DFT results

crystal  space group  case  theory  remark  result  observed
MnZnSb  P21/m  -  r2SCAN meta-GGA  -  ΔHf -0.13 eV atom⁻¹  -
Hg3In2Se6  R3  -  r2SCAN+rVV10  -  band center ε_4p − E_VBM of occupied Se states -2.41 eV  -
zincblende CdSe  -  -  rev-vdW-DF2  -  ΔHf -0.57 eV atom⁻¹  CdSe (α, P63mc): formation enthalpy -142.6 kJ/mol (298.15 K, Knudsen/torsion effusion)
KInTe2  I4/mcm  (110) slab, top layer half a plane of K, then Te, from the bulk band edges  r2SCAN+rVV10  -  VBM depth below vacuum 3.57 eV  -
HfNb2Te6  C2/m  -  rVV10  -  ΔHf -0.46 eV atom⁻¹  -
C20H25NO4  P1  -  r2SCAN+rVV10  -  average Bader volume per C atom 8.9 Å³; average Bader volume per H atom 6.8 Å³; average Bader volume per O atom 15.7 Å³; average Bader volume per N atom 10.6 Å³  -
Ti4C3As  R-3m  -  DFT (PBEsol)  -  DOS within ~0.2 eV of EF 0.415 states/eV per atom  -
Nb4AuC2S  P-6m2  -  r2SCAN meta-GGA  -  density of states at the Fermi energy 0.37 per eV per atom  -
CaRuIn4  Pmma  -  r2SCAN meta-GGA  -  number of 4d electrons per ruthenium atom in filled states 7.6; occupied Ru 4d band center relative to the Fermi level -1.70 eV; number of 5s electrons per indium atom in filled states 1.1; occupied In 5s band center relative to the Fermi level -5.45 eV; number of 5p electrons per indium atom in filled states 2.1; occupied In 5p band center relative to the Fermi level -2.84 eV  -
TaNbSi  Fmmm  -  r2SCAN meta-GGA  -  average imaginary part of the interband relative permittivity (800–2500 nm) 35  -
Li4TaNb3O12  R3  -  HSE06 hybrid DFT  -  calculated Eg^SOC 5.07 eV; mass density 5.36 g/cm³; energy relative to competing phases 2 meV/atom  LiNb0.75Ta0.25O3 (alloy, R3c): band gap 4.1 eV (diffuse reflectance)
Sr2Pd3In  P63/mmc  -  r2SCAN meta-GGA  -  principal EFG component Vzz at the Sr site 0.87 ×10²¹ V/m²; quadrupole asymmetry parameter for strontium 0.00; magnitude of CQ(Sr) 6.41 MHz; maximum strontium nuclear quadrupole resonance (NQR) frequency 1.07 MHz; principal EFG component Vzz at the Pd site -8.81 ×10²¹ V/m²; quadrupole asymmetry parameter for palladium 0.14  -
MgTiRhAl  F-43m  -  r2SCAN meta-GGA  -  maximum Pockels coefficient r_max 0.80 pm/V; maximum electro-optic figure of merit n³r 79.7 pm/V; max. EO figure of merit n³r/εr (εr parallel to the field) 2.00 pm/V; refractive index (RI) 4.641  -
SrLa2HfO6  R-3  -  HSE06+BSE  doubtful  lowest direct exciton binding energy 0.656 eV; lowest bright exciton energy 5.160 eV; index of refraction n at a wavelength of 589 nm accounting for electron-hole attraction 2.126  -
SbAsS3  Pmn21  -  r2SCAN+D3(BJ)  without LO-TO splitting  maximum zone-center phonon frequency (no LO-TO splitting) 381 1/cm  -
HfS2(0001) with a hexagonal La(0001) overlayer  -  -  r2SCAN+rVV10 with HSE06 band edges  this method failed a lab check: a barrier's change between two metals on one substrate  Schottky barrier Φn 0.21 eV; Schottky barrier Φp 1.63 eV  -
Sr2FePuO6  P21/c  -  r2SCAN+U  -  absolute local spin moment on Fe including SOC 3.98 μ_B; absolute local spin moment on Pu including SOC 2.72 μ_B; total spin magnetization with SOC 7.83 μB per formula unit  -
Ni2B  I4/mcm  at a pressure of 3 GPa  DFT (PBEsol)  -  lowest optical-branch frequency at the BZ center (negative for an imaginary mode) 163.6 1/cm  -
Fm-3m MgSe(100) on R3m BaTiO3(11-20)  -  -  r2SCAN+rVV10 with HSE06 band edges  -  Ev(MgSe) - Ev(BaTiO3) 2.85 eV; Ec(MgSe) - Ec(BaTiO3) 1.72 eV  -
Co2PaReO8  Cmmm  -  HSE06 hybrid DFT  -  max abs(m) in Co atomic spheres 2.61 μ_B  -
Cs2SnAsH  P21/m  -  r2SCAN+rVV10  -  principal EFG component Vzz at the Sn site -17.7 ×10²¹ V/m²; quadrupole asymmetry parameter for tin 0.12; principal EFG component Vzz at the As site -20.5 ×10²¹ V/m²; quadrupole asymmetry parameter for arsenic 0.47; magnitude of CQ(As) 155 MHz; maximum arsenic nuclear quadrupole resonance (NQR) frequency 80.1 MHz  -
Sc8CP3S4  R-3m  -  r2SCAN meta-GGA  -  color coordinate L* 63; CIELAB red-green coordinate a* -3; yellowness (b*) -4; CIELAB chroma C* 5  -
C13H11ClN2O2  P-1  -  r2SCAN+rVV10 shifted to the HSE06 gap  -  refractive index n (λ → ∞) 1.94; optical permittivity ε_opt 3.77; index of refraction at 589 nm 2.11; long-wavelength birefringence 0.735; optical anisotropy Δn (589 nm) 1.001; E_onset (direct absorption, α = 1/μm) 2.53 eV  -
LaRh2In  P4/mmm  -  r2SCAN meta-GGA  -  ratio of absorption cross-section to particle volume for a small sphere suspended in water at wavelengths of 400 to 700 nm 15 μm²/μm³; ratio of absorption cross-section to particle volume for a small sphere suspended in water at wavelengths of 700 to 1350 nm 3.5 μm²/μm³  -
delafossite CuAlO2  R-3m  -  HSE06 hybrid DFT  -  calculated smallest direct gap 3.98 eV  -
La2Ag2In  Cmmm  -  r2SCAN meta-GGA  -  mean atomic volume 26.7 Å^3/atom  -
ZnSiO3  Ibam  -  r2SCAN meta-GGA  elastically unstable  elastic constant C44 23.4 GPa; elastic constant C55 -11.7 GPa; elastic constant C66 54.1 GPa  -
ZnBeGe2N4  I-4  O on N's site  r2SCAN with HSE06 band edges  -  number of unpaired electrons per defect of charge +1 0.00; number of unpaired electrons per defect of charge 0 1; number of unpaired electrons per defect of charge -1 0.00  -
PuBr2Cl2  Cmmm  -  r2SCAN+rVV10  -  shortest Pu–Cl bond length 2.50 Å; shortest Pu–Br bond length 2.83 Å  -
YFeRhGe2  I-4m2  -  r2SCAN meta-GGA  -  (ρλ)_max (worst transport axis) 46.3 ×10⁻¹⁶ Ω m²  -
ordered InAs0.75P0.25  Pmm2  magnesium dopant on an indium site (Mg_In), 1b position, fractional coordinates 0, 0.5, 0.02, optimal growth conditions for forming the defect  r2SCAN+rVV10 with HSE06 band edges  -  ΔEf(q = 0) with the Fermi energy at the VBM 0.93 eV; ΔEf(q = -1) with the Fermi energy at the VBM 0.95 eV  -
RaSrInSbO6  F-43m  -  HSE06 hybrid DFT  -  calculated energy gap 2.65 eV  -